Simulation summary

HSE06 gives a (110) slab of V2O3 (vanadium sesquioxide) (Iba2) (V termination above 3 O, from the bulk band edges) a surface ionisation energy of 5.2 eV. BEEF-vdW predicts that Sc4Fe4Si3Ge (Pm) has a theoretical band-gap energy of 0.0 eV. PBEsol predicts that Cd3Hg2Se2Te3 (R3m) has a minimum optical phonon frequency ω_min at the Γ point (imaginary modes negative) of 17.18 cm⁻¹, an average κ_L at room temperature of 1.419 W/(m K), a basal-plane (⊥ c) lattice thermal conductivity at room temperature of 1.633 W/(m K) and a mean κ_lat of the monoisotopic crystal at room temperature of 1.426 W/(m K). As measured, KNbSe2 (P63/mmc) has a volume of 22.34 Å³/atom (diffraction). r2SCAN+rVV10 gives KNbSe2 (Cm) a V/N of 24 Å³ per atom. HSE06 predicts that Ta2Co2AlAs (I-42d) has a formation energy from the elements of -0.4 eV atom⁻¹. HSE06 gives C13H10F2N2O3 (P-1) a theoretical band-gap energy of 4.3 eV. r²SCAN predicts that the (001) surface of BaHf(PO4)2 (C2/m) has a surface formation energy of 0.7 J m-2. HSE06 gives LiMnPaS4 (Imma) a theoretical lowest direct bandgap of 2.00 eV and a theoretical E_gap with SO coupling of 1.83 eV. r²SCAN gives LiCu2F6 (P42/mnm) a modulus of rigidity (G) of 31.6 GPa, an elastic modulus (E) of 84.6 GPa, a Poisson's ratio ν of 0.34, a volumetric mass density of 4.35 g cm⁻³, a B of 86.1 GPa and an A_U of 1.5. r²SCAN gives Ca3CuAg (P21/m) a T_c (μ* = 0.10) of 0.00 K and a T_c (μ* = 0.16) of 0.00 K. HSE06 predicts that a complex of a La vacancy defect and Al on the La site (Vac_La–Al_La) in hexagonal lanthanum oxide (remark: the host may rearrange around Al_La–v_La(-1); Al_La–v_La can rearrange into a lower defect) has a total magnetic moment in charge state -1 of 0 μ_B. HSE06 predicts that a (110) slab of NaY(BH4)4 (sodium yttrium borohydride) (C2221) (Na termination above 3 H, from the bulk band edges) has a surface ionisation energy of 8.7 eV. r2SCAN with HSE06 band edges predicts that Dy on the Nd site (Dy_Nd) in LiTlNd2Mo4O16 (C2/c) (in the growth that favours it most) has a formation energy ΔE_f with the Fermi level at the center of the bandgap of 0.17 eV. r²SCAN gives neptunium-237 Mössbauer spectra of Li8NpO6 (R-3) a Np isomer shift δ (vs. NpAl2) of -11 mm/s. r²SCAN gives O on C's site next to Si on C's site in 4H-SiC (P63mc) a metastable transition level ε(2+/+) measured from the VBM of 1.31 eV and a metastable transition level ε(+/0) measured from the VBM of 1.06 eV. r²SCAN predicts that K3ScMo3O12 (Pca21) has a splitting of the top two valence bands of 0.00 eV. r2SCAN with HSE06 band edges gives Sn on the In site (Sn_In) in Ag2ZnIn2S5 (Cm) (site 2a at 0.6 0 0.61, in the growth that favours it most) (remark: further charges may be stable) a formation energy ΔE_f with the Fermi level at the center of the bandgap of 0.21 eV. r2SCAN+rVV10 predicts that α-tin selenide (at 300 K) has a heat-carrier mean free path (median) of 13 nm, a median phonon group velocity (heat-carrying modes) of 1.4 km/s and a median phonon lifetime (heat-carrying modes) of 9.1 ps. r2SCAN+rVV10 gives PuP2O6F2 (C2/m) a distance to the convex hull of 0.0 meV/atom, a cohesive energy of the solid of 5.57 eV atom⁻¹, a volumetric mass density of 4.75 g cm⁻³ and a DFT+SOC formation energy of -2.885 eV atom⁻¹. r2SCAN+U predicts that Ba2Gd2Co4O11 (P2/m) has a d ln M/d ln V of 0.10 and a B of 148 GPa. r2SCAN+rVV10 gives Cs2Au2SnS4 (Fddd) a magnetic moment per atom of 0.0 μB/atom. r2SCAN+rVV10 predicts that Cs2CaMgBi2 (P-4m2) has an in-plane electron effective mass m*_ab of 0.14 mₑ and a m_e* along c of 0.21 mₑ. r2SCAN+rVV10 gives amorphous 76.5HfO2·23.5Ta2O5 (remark: a learned potential made the glass; this method failed its lab check; its conductivities tend to be low) a κ_AF(300 K) of 0.805 W/(m K) and a thermal diffusivity (300 K) of 0.327 mm²/s. PBEsol gives a (101) slab of CaCu8As4 (I4/m) (7.1 Å film) a work function Φ of 4.7 eV. rev-vdW-DF2 predicts that Al2Ge (P63/mmc) has a minimum optical phonon frequency ω_min at the Γ point (imaginary modes negative) of 38.43 cm⁻¹. r²SCAN gives Zr5Ru4Ag (P4/mmm) an imaginary part of the interband dielectric function at 0.5 eV of 51, an imaginary part of the interband dielectric function at 0.75 eV of 50, an imaginary part of the interband dielectric function at 1 eV of 35, an imaginary part of the interband dielectric function at 1.25 eV of 32, an imaginary part of the interband dielectric function at 1.5 eV of 27 and an imaginary part of the interband dielectric function at 2 eV of 20. r²SCAN gives Hf2ZrPd4Sb4 (I-42m) a K/μ of 2.45, a longitudinal sound velocity v_L of 4.41 km/s, a transverse wave speed c_T of 2.27 km/s, a Debye-averaged speed of sound of 2.54 km/s, a Θ_D of 267 K and a minimum lattice contribution to the thermal conductivity of 0.62 W/(m K). r2SCAN+rVV10 gives RbAuNpTe3 (Cmcm) a largest magnetic moment from the spin density integrated over an atomic sphere of 3.37 μ_B. r²SCAN gives the (111) surface of Fe2NiGa (F-43m) (ending in Fe over Ga and, on the other side, ending in Fe over Ni) a surface energy averaged over both terminations of 2.16 J m-2 and a mean tensile surface stress τ (in-plane average) of 1.2 N/m. r2SCAN+rVV10 gives a (011) slab of Ta2O2(Se2O5)(SeO3)2 (Pc) a surface formation energy of 0.8 J m-2. In the lab, CaAl2Si2O8 (P-1) shows a volume of 12.86 Å³/atom (diffraction). MS0 gives CaAl2Si2O8 (CAS2) (P-3) a V/N of 13 Å³ per atom. r2SCAN shifted to the HSE06 gap predicts that Na3NdTb2S6 (C2/m) has a n(589 nm, E ⊥ ab) of 2.24, a n (E ∥ a, λ = 589 nm) of 2.39 and a refractive index for 589 nm light polarised parallel to the b-axis of 2.39.